* akimotoite (MgO3Si) (space group R-3): SCAN isotropic shear modulus 138 GPa, isotropic Young's modulus 341 GPa, isotropic Poisson's ratio 0.237, elastic constant C11 472 GPa, elastic constant C12 154 GPa, elastic constant C13 83.8 GPa; vs measured: shear modulus = 132 GPa (single crystal, Brillouin spectroscopy at room conditions), Poisson's ratio = 0.24 (akimotoite), C11 = 472 GPa (ilmenite structure, 298 K), C12 = 153 GPa (single crystal, Brillouin spectroscopy at room conditions), C13 = 70 GPa (ilmenite structure, 298 K); MgO3Si (phase not stated): Young's modulus = 90 GPa (ceramic)
* fcc Ag: rVV10 isotropic shear modulus 26.4 GPa, isotropic Young's modulus 72.4 GPa, isotropic Poisson's ratio 0.370, elastic constant C11 112 GPa, elastic constant C12 83.7 GPa, elastic constant C13 83.7 GPa; vs measured: shear modulus = 30 GPa (bulk), Young's modulus = 75.8 GPa (fcc), Poisson's ratio = 0.37 (fcc, 298 K), C11 = 124 GPa (fcc, 298 K), C12 = 89.7 GPa (fcc, single crystal, 298 K)
* portlandite (CaH2O2): rVV10 isotropic shear modulus 23.2 GPa, isotropic Young's modulus 58.6 GPa, isotropic Poisson's ratio 0.265, elastic constant C11 107 GPa, elastic constant C12 35.8 GPa, elastic constant C13 16.1 GPa; vs measured: shear modulus = 20.9 GPa (single crystal, Brillouin scattering), Young's modulus = 51.4 GPa (single crystal, Brillouin scattering), Poisson's ratio = 0.23 (single crystal, Brillouin scattering), C11 = 99.28 GPa (portlandite), C12 = 36.18 GPa (portlandite), C13 = 8.4 GPa (single crystal, Brillouin scattering)
* cubic Laves phase LaAl2 (space group Fd-3m): r²SCANh isotropic shear modulus 49.4 GPa, isotropic Young's modulus 120 GPa, isotropic Poisson's ratio 0.220, elastic constant C11 152 GPa, elastic constant C12 31.6 GPa, elastic constant C13 31.6 GPa; vs measured: C11 = 144 GPa
* rocksalt ClLi: r²SCANh isotropic shear modulus 24.0 GPa, isotropic Young's modulus 58.7 GPa, isotropic Poisson's ratio 0.220, elastic constant C11 60.9 GPa, elastic constant C12 22.0 GPa, elastic constant C13 22.0 GPa; vs measured: shear modulus = 20.04 GPa (rock salt, 300 K, Hill average of single-crystal constants, ultrasonic pulse), Young's modulus = 47.97 GPa (NaCl structure, polycrystal, 298 K, Voigt-Reuss-Hill average of single-crystal constants, from single-crystal elastic constants), Poisson's ratio = 0.217 (rock salt, 300 K, Hill average of single-crystal constants, ultrasonic pulse), C11 = 49.4 GPa (rock-salt, single crystal, 298 K), C12 = 23.1 GPa (single crystal, 295 K)